Calculated properties

Formula, Symmetry, System, Method, Remark, Result, experiment
La₂Pd₃Al, "P6₃/mmc, hexagonal", -, DFT-r2SCAN, -, free-carrier plasma frequency 2.80 eV; Fermi velocity vF (rms) 2.51 ×10⁵ m/s; ρ0 × λ 18.3 ×10⁻¹⁶ Ω m²; minimum unscreened plasma frequency 2.31 eV; max. plasma freq. 3.58 eV; product of bulk resistivity and mean free path (ρ0λ) along the optimal axis 12.6 ×10⁻¹⁶ Ω m², -
Bi3O4Cl, C2/c, -, RPBE, -, calculated Eg^dir 2.69 eV, -
MgMn₂Zn₃S₂Se₄, "Cm, monoclinic", -, DFT-PBEsol, -, E_f -0.66 eV per atom, -
monoclinic ZrO₂, -, (Si_Zr–Sc_Zr) defect complex, DFT-HSE06, some electrons of Sc_Zr–Si_Zr(-3) may be the host's own; shallow levels aren't counted, most negative stable charge state -3 e, -
AuVTe₄, "C2/m, monoclinic", -, r²SCAN+rVV10, -, volume per atom 26.9 Å³/atom, -
ScHfFeGe₂, "C2/m, monoclinic", -, DFT-r2SCAN, -, bulk modulus 141 GPa, -
laurionite-type Pb(OH)I, -, "point defect F_O, equilibrated with the crystal's decomposition phases", r²SCAN with HSE06 band edges, -, defect formation energy at the valence band maximum (q = +3) 0.29 eV; defect formation energy at the valence band maximum (q = +1) -0.18 eV; defect formation energy at the valence band maximum (q = -1) 4.50 eV, -
GeSSe, Pmm2, "sheet, 2 layers", rVV10, -, cleavage energy 0.37 J/m², -
NiGa₂O₄(001) surface, "Imma, orthorhombic", -, r²SCAN+U, may be polar, γ_surf 1.91 J/m², -
Ba3Tm4O9, R32, -, DFT-HSE06, 4f levels left out, calculated band gap 4.79 eV, -
NdCuO₂, "R3̄m, rhombohedral", -, DFT-r2SCAN, -, volume per atom 17.2 Å³/atom, volume 16.99 Å³/atom (diffraction)
FrMnF₄·2H₂O, "C2/c, monoclinic", -, r²SCAN+U, -, Vzz(Fr) 11.7 ×10²¹ V/m²; asymmetry parameter η of the Fr EFG tensor 0.42; Vzz(Mn) -4.79 ×10²¹ V/m²; asymmetry parameter η of the Mn EFG tensor 0.08; abs(CQ) for Mn 38.2 MHz; Mn NQR frequency ν_NQR (highest line) 11.4 MHz, -
delafossite CuRhO₂, -, -, DD-RSH-CAM with spin-orbit coupling, -, calculated DD-RSH-CAM minimum direct gap minus fundamental gap 0.86 eV, -
Ni₃B(011)/RbTmO₂(101̄4), -, -, r²SCAN+rVV10, this method failed a lab check: work of separation, interfacial work of separation 1.59 J/m², -
LiNbF₆, "R3̄, rhombohedral", hole-type charge carriers, r²SCAN + SOC, "The holes are so heavy that they may hop rather than move in bands, which the calculation assumes", thermopower S with 1e+18 carriers/cm³ at 300 K 881 μV/K; thermopower S with 1e+19 carriers/cm³ at 300 K 683 μV/K; thermopower S with 1e+20 carriers/cm³ at 300 K 484 μV/K; thermopower S with 1e+21 carriers/cm³ at 300 K 286 μV/K, -
Sn₅Ge₃O₈, "P4mm, tetragonal", (001) in-plane biaxial strain of -1.2%, vdW-DF-cx, -, calculated direct band gap 1.419 eV, -